First-principles data

- Ti$_2$InN (0001) [P6$_3$/mmc]/AgInSe$_2$ (103) [I$\bar{4}$2d]: r²SCAN+rVV10 with HSE06 band edges (remark: this method failed a lab check: a barrier's change between two metals on one substrate) n-type Schottky barrier -0.135 eV, p-type Schottky barrier 1.02 eV
- Cs$_7$(CN)Br$_6$ in No. 1: r²SCAN calculated density 4.23 g/cm3, E$_{coh}$ 3.37 eV/atom
- HoVO$_4$ in No. 141: r²SCAN highest LO frequency of the IR-active modes 972 cm⁻¹
- LiPdIn2 in Fm-3m: r²SCAN wavelength of the dip in R(λ) 690 nm, reflectance at the dip 49 %
- La$_2$CrO$_6$ in No. 15: SevenNet-l3i5 (machine-learned potential) V/N 14.5 A^3/atom; vs experimental value: volume = 14.26 Å³/atom (diffraction)
- HgAlBr$_4$ in No. 2: rev-vdW-DF2 computed energy band gap 2.14 eV
- C$_4$H$_{14}$Cl$_2$NO$_8$Sm in No. 4: r²SCAN and r²SCAN+rVV10 (remark: signs depend on the cell's orientation) bare electronic contribution to r$_{22}$ -0.21 pm/V, bare electronic contribution to r$_{61}$ 0.22 pm/V, bare electronic contribution to r$_{63}$ 0.12 pm/V, bare electronic contribution to r$_{43}$ -0.18 pm/V, bare electronic contribution to r$_{32}$ -0.16 pm/V, bare electronic contribution to r$_{52}$ 0.12 pm/V
- In3Al3P5Sb in P3m1: GFN1-xTB (tight binding) V/N 24.2 A^3/atom
- Mn$_4$Co$_4$GeSi$_3$ in No. 6: r²SCAN ρλ along the worst axis 41.9 ×10⁻¹⁶ Ω m², degree of transport spin polarisation 96 %
- Cu$_4$CdZnSn$_2$S$_8$ in No. 111: r²SCAN nearest-neighbour bond length d(Cu–S) 2.30 Å, nearest-neighbour bond length d(Zn–S) 2.37 Å, nearest-neighbour bond length d(Sn–S) 2.44 Å, nearest-neighbour bond length d(Cd–S) 2.52 Å
- BaNiAl9 in P63/mmc: r²SCAN elastic constant C$_{11}$ 114 GPa, elastic constant C$_{12}$ 40.8 GPa, elastic constant C$_{13}$ 51.5 GPa, elastic constant C$_{33}$ 168 GPa, elastic constant C$_{44}$ 58.0 GPa
- NiTa$_2$Se$_6$ in No. 12, at 2 GPa: HSE computed energy band gap 0.00 eV
- NiAl$_3$ in No. 62: r²SCAN plasma frequency 5.0 eV, ⟨v_F²⟩^(1/2) 0.70 ×10⁶ m/s, logarithmic average phonon frequency ω$_{log}$ 24 meV, Allen–Dynes root-mean-square phonon frequency ω$_2$ 28 meV, λ⟨ω²⟩ 250 meV², median phonon energy weighted by α²F(ω)/ω 25 meV
- BaGa$_2$Se$_2$S$_2$ in No. 66: r²SCAN+rVV10 avg. Bader vol. (Ba) 27.4 Å^3, avg. Bader vol. (Ga) 13.0 Å^3, avg. Bader vol. (Se) 34.2 Å^3, avg. Bader vol. (S) 32.0 Å^3
- Yb$_4$Mg$_3$H$_{14}$ in No. 189: r²SCAN + spin-orbit coupling (remark: The undoped crystal's own electrons and holes change the coefficient by 10 μV/K or more up to 10¹⁹ per cm³ at 300 K, up to 10²¹ at 600 K and up to 10²¹ at 900 K, and the second set's often at heavier doping and lower temperature too. Those values, of which some even have their sign reversed, hang on the gap, and on giving electrons and holes the same relaxation time. r2SCAN usually makes a gap too narrow. HSE06 gives these bands a gap of 1.83 eV; The holes are so heavy that they may hop rather than move in bands, which the calculation assumes) Seebeck coefficient at zero doping and T = 300 K -664 μV K⁻¹, Seebeck coefficient at zero doping and T = 600 K -337 μV K⁻¹, Seebeck coefficient at zero doping and T = 900 K -238 μV K⁻¹
- Lu$_3$AlO$_6$ in No. 148: r²SCAN electron polaron coupling constant α 1.55, E$_b$ (electron polaron) 121 meV, electron effective mass including polaronic renormalisation 0.54 m₀, Frohlich coupling strength for holes 4.17, polaron binding energy E$_p$ (holes) 341 meV
- Sc2AuAl3 in R-3m: r²SCAN Sc-3d N(E$_F$) per eV per Sc atom 1.11, Au-5d N(E$_F$) per eV per Au atom 0.12, Al-3p N(E$_F$) per eV per Al atom 0.26
- ScTiP$_2$ in No. 141: GGA-PBEsol bulk modulus 124 GPa
- NaCuNi$_2$F$_8$ in No. 65: r²SCAN+U convex hull distance ΔE$_{hull}$ 20 meV atom⁻¹, calculated density 4.34 g/cm3
- RbHoSe$_2$ (0001) [R$\bar{3}$m] deposited on Ge (110) [Fd$\bar{3}$m]: r²SCAN+rVV10 with HSE06 band edges (remark: 4f levels left out) valence band offset (RbHoSe$_2$ relative to Ge) -0.141 eV, conduction band offset (RbHoSe$_2$ relative to Ge) 1.75 eV
- US4Cl in P-1, no. 2: HSE computed smallest direct band-gap energy E$_g$,dir 1.78 eV
- C$_{15}$H$_9$BrCrO$_3$ in No. 2: r²SCAN+rVV10 nearest-neighbour bond length d(H–C) 1.08 Å, nearest-neighbour bond length d(C–O) 1.16 Å, C–C nearest-neighbor distance 1.38 Å, nearest-neighbour bond length d(Cr–C) 1.82 Å, nearest-neighbour bond length d(C–Br) 1.90 Å
- ScBiO3 in R-3: GGA-PBEsol (remark: without LO-TO splitting) highest Γ-point phonon frequency 564 cm⁻¹
- Na3UF8 in I4/mmm: r²SCAN+U heat of formation -3.43 eV/atom